DFT results

AgCrSe2 (R3m) was studied in r2SCAN+rVV10, where its calculated density equals 6.33 g/cm3, its energy above the lowest-energy combination of other phases equals 1 meV atom⁻¹ and its cohesion energy equals 3.65 eV/atom.
rock-salt CdS (Fm-3m) was studied in r2SCAN, where its calculated density equals 5.883 g/cm3, its average nearest-neighbor distance ⟨dNN⟩ equals 2.732 Å, its a-axis lattice constant equals 5.464 Å and its mean S-site bond distance (CN = 6) equals 2.732 Å. Measurements on CdS (Fm-3m) find a = 5.464 Å (powder). Measurements on CdS (hexagonal, P63mc) find a density of 4.82 g/cm³ (298 K).